HSE06 predicts that the (101) surface of PdNi2Al3 [P4/mmm] (13.8 Å film) has a WF of 4.40 eV. r2SCAN predicts that Au4V [I4/mmm] has a lowest zone-center optical phonon frequency (negative if imaginary) of 40.28 cm⁻¹. r2SCAN with HSE06 band edges predicts that Nb vacancy in R-Nb2O5 [C2/m] has an E_ZPL (electron capture, initial charge 0) of 2.18 eV. r2SCAN, with independent particles gives Ho5GaS4 [I4/m] a film extinction coefficient at 365 nm of 1.50 and a real part of the film's complex refractive index at 365 nm of 1.95. LAK predicts that GaAl3N3As [R3m] has an average DOS within approximately ±0.2 eV of the Fermi level of 0.090 states/eV per atom. HSE06 predicts that Cs2SnI6O18 [R-3] has an ε_inf of 3.43, an optical refractive index of 1.85, a birefringence of 0.027, a below-bandgap Fresnel reflectance of 0.089 and an electronic polarizability of 50.5 Å³ per formula unit. r2SCAN gives CrGe [P213] a slope of ln(magnetic moment) vs. ln(volume) of 1.73 and an incompressibility K of 74.2 GPa. r2SCAN predicts that Tl3TeO3F3 [R3m] has an E_form of -1.49 eV/atom. r2SCAN predicts that Cu3AgRb4F12 [I4/mmm] has an effective mass of holes in the a–b plane of 9.1 m₀ and a m_h* along c of 0.21 m₀. r2SCAN shifted to the HSE06 gap gives CuPtGaO4 [Imma] a real part of the refractive index for E ∥ a at 589 nm of 4.23, a refractive index along the b axis at 589 nm of 3.75 and a n (E ∥ c, λ = 589 nm) of 3.79. r2SCAN shifted to the HSE06 gap predicts that Mn2Cs3H9 [P63/mmc] has a refractive index extrapolated to infinite wavelength of 1.82, an ε_inf of 3.31, an index of refraction at 589 nm of 1.97, a long-wavelength Δn of 0.307, a birefringence at 589 nm of 0.564 and a threshold energy for direct absorption of 1 per micrometer of 2.48 eV. r2SCAN+rVV10 predicts that Y5PTe5 (001) [C2/m] (top layer half a plane of Te, then Te and Y) has an outward displacement of the outermost Te atoms relative to the slab centre of 0.07 Å. HSE06 gives Rh2Mo3W3 [P-4m2] an E_form of 0.16 eV/atom. r2SCAN+rVV10 and r2SCAN gives BaLa2Se4 [I-42d] (remark: signs depend on the cell's orientation) an e14 of -0.32 C/m² and an e36 of -0.25 C/m². RPBE gives PdSe [P42/mbc] a cell volume per atom of 21.1 Å³/atom. In experiments on it, the volume is 19.50 Å³/atom (153 K, diffraction). r2SCAN+rVV10 with HSE06 band edges predicts that Sn on Bi's site in orthorhombic BiSbSe3 [Pnma] (in the growth that favours it most) (remark: further charges may be stable) has a midgap formation energy of 0.38 eV.